Formula & Space group & System & lab value & Functional & Remark & Result \\
\hline
K$_2$MgSn$_2$S$_6$ & C2/m & temperature: 300 K & - & r2SCAN+rVV10 & - & median speed (heat carriers along the best direction) 2.2 km/s; median lifetime (heat carriers along the best direction) 6.7 ps \\
P-43m copper tantalum telluride (100)/Pm-3m barium stannate (100) stack & - & - & - & r2SCAN+rVV10 & - & shortest distance across 1.89 Å \\
MgGa2TeS6 & C2/c & - & - & r2SCAN + SOC & - & r2SCAN gap with the coupling 1.68 eV \\
ordered CdSe$_{0.5}$S$_{0.5}$ & P3m1 & - & - & Boltzmann equation in r2SCAN & - & share of the lattice thermal conductivity that is tunnelling between modes at 300 K by the Boltzmann equation in r2SCAN 0.71 %; ratio of the best direction's lattice thermal conductivity to the worst's at 300 K by the Boltzmann equation in r2SCAN 1.01; lattice thermal conductivity in its worst direction at 300 K by the Boltzmann equation in r2SCAN 8.04 W/(m K); mean width of the phonons, as a share of their frequency, at 300 K by the Boltzmann equation in r2SCAN 2.01 %; mean lattice thermal conductivity at 300 K by the Boltzmann equation in r2SCAN 8.11 W/(m K) \\
Hg$_7$STe$_6$ & R-3m & - & - & r2SCAN meta-GGA & doubtful & density of states within about 0.4 eV of the Fermi level 0.457 states/eV per atom \\
ScCoNi$_2$C & P4/mmm & - & - & r2SCAN + SOC & - & orbital moments (spins along a, Ni) 0.008 μB; orbital moments (spins along a, C) 0.003 μB \\
Rb2TiI4Cl2 & C2/m & - & - & r2SCAN+rVV10 & - & energy above hull 26 meV/atom; cohesive energy 3.21 eV/atom; density 4.20 g/cm³; formation energy with spin-orbit coupling -1.535 eV/atom \\
ordered TiGe$_{0.25}$Si$_{0.75}$ & P2$_1$/m & - & - & r2SCAN meta-GGA & - & magnetic moment 0.00 μB per atom \\
Cs2CoSiO4 & Cmc21 & - & - & r2SCAN+U and HSE06 & - & largest harvesting figure 0.08 GPa \\
Sc$_2$Au$_8$Ga & Immm & - & - & r2SCAN meta-GGA & - & plasma frequency 4.55 eV; rms Fermi velocity 7.44 ×10⁵ m/s; resistivity times mean free path 18.7 ×10⁻¹⁶ Ω m²; lowest plasma frequency 3.06 eV; highest plasma frequency 5.34 eV; resistivity times mean free path along best axis 13.7 ×10⁻¹⁶ Ω m² \\
Sr2Ge & Pnma & (001) surface & - & HSE06, as a correction to r2SCAN+rVV10 & about 0.5 eV less on a face of like energy & surface ionisation energy by HSE06 at the most stable face 2.44 eV; surface electron affinity by HSE06 1.70 eV \\
I-4 Ti3Ge(110) on F-43m CdTe(110) & - & - & - & r2SCAN+rVV10 & this method failed a lab check: work of separation & work of separation 1.37 J/m² \\
Tl$_2$ZrI$_5$Cl & I4mm & - & - & r2SCAN+rVV10 & - & energy above hull 50 meV/atom; cohesive energy 3.18 eV/atom; density 5.64 g/cm³; formation energy with spin-orbit coupling -0.992 eV/atom \\
diboron trioxide & Pbca & - & B2O3 (amorphous): shear modulus 6.4 GPa (solid-like (unrelaxed) modulus of the glass), Young's modulus 17 GPa & r2SCAN meta-GGA & - & shear modulus 186 GPa; Young's modulus 441 GPa \\
CsYPuBr$_6$ & P-31c & - & - & r2SCAN+rVV10 & - & electron effective mass 8.50 electron masses \\
NiPd6Cu & P4/mmm & - & - & r2SCAN meta-GGA & - & magnetic moment 0.32 μB per atom \\
Ce$_2$N$_2$Se & P-3m1 & temperature: 300 K & - & r2SCAN meta-GGA & - & lattice thermal conductivity within one 100 nm grain (a) 9.0 W/(m K); lattice thermal conductivity within one 100 nm grain (b) 9.0 W/(m K); lattice thermal conductivity within one 100 nm grain (c) 5.3 W/(m K) \\
TeSe$_2$ & P-3m1 & - & - & HSE06 hybrid DFT & - & computed layer band gap 0.90 eV \\
Y$_6$SnBi$_2$Te$_3$ & C2/m & - & - & r2SCAN+rVV10 & metallic, and in good metals electrons carry most of the heat & bulk over shear modulus 1.66; longitudinal sound speed 4.09 km/s; transverse sound speed 2.36 km/s; mean sound speed 2.62 km/s; Debye temperature 251 K; minimum lattice thermal conductivity 0.51 W/(m K) \\
Ti$_4$NbCo$_5$ & P4/mmm & - & - & r2SCAN meta-GGA & - & volume 13.6 Å³ per atom \\
Sb2Te3 & C2/m & self-trapped electron & - & r2SCAN+rVV10 & no self-trapped carrier was found & trapping energy 0.00 eV \\
MgTiCoPt & F-43m & - & - & r2SCAN + SOC & - & orbital moments (spins along a, Pt) 0.007 μB \\
Ti3Nb2Rh2 & I4/mmm & - & - & r2SCAN meta-GGA & - & unscreened plasma energy of free electrons 4.10 eV; least unscreened plasma energy over polarisations 2.28 eV; lowest plasmon 11.17 eV; plasmonic quality −ε1/ε2 at 633 nm 0.54; sunlight absorbed by an opaque piece 35 %; daylight through a 10 nm film 23 % \\
TlZr2TaO8 & Cmmm & - & - & r2SCAN meta-GGA & - & electrons per atom (filled shells, Ta 5d) 2.3; band centre from the valence band top (filled shells, Ta 5d) -3.76 eV; electrons per atom (filled shells, O 2p) 4.9; band centre from the valence band top (filled shells, O 2p) -2.32 eV \\
BaZr(BO3)2 & R-3 & - & - & r2SCAN meta-GGA & - & elastic constant (C15) -12.4 GPa \\
MgCd$_2$Se$_2$Te & Imm2 & - & - & HSE06 hybrid DFT & - & lowest optical phonon at the zone centre (negative if imaginary) 45.89 cm⁻¹ \\
MoNi6Zn & P4/mmm & - & - & r2SCAN meta-GGA & - & width of hyperbolic range 0.00 eV; mean interband ε2 from 800 to 2500 nm 70 \\
Lu3Ru & Pnma & - & - & r2SCAN meta-GGA & - & elastic constant (C44) 31.0 GPa; elastic constant (C55) 43.9 GPa; elastic constant (C66) 43.1 GPa \\
red bronze KMo3O9 & C2/m & - & volume 13.59 Å³/atom (diffraction) & DFT (PBE) & - & volume 14.8 Å³ per atom \\
ordered Mg$_{0.75}$Zn$_{0.25}$In$_3$ & P4/mmm & - & - & r2SCAN meta-GGA & - & volume 24.1 Å³ per atom \\
cadmium diarsenide & I4$_1$22 & - & - & r2SCAN+rVV10 & - & powder d 0.00 pm/V; largest d with pump and harmonic polarised alike 0.00 pm/V \\
MoULi2O6 & No. 1 & - & - & r2SCAN+U & - & energy above hull 93 meV/atom; density 6.47 g/cm³ \\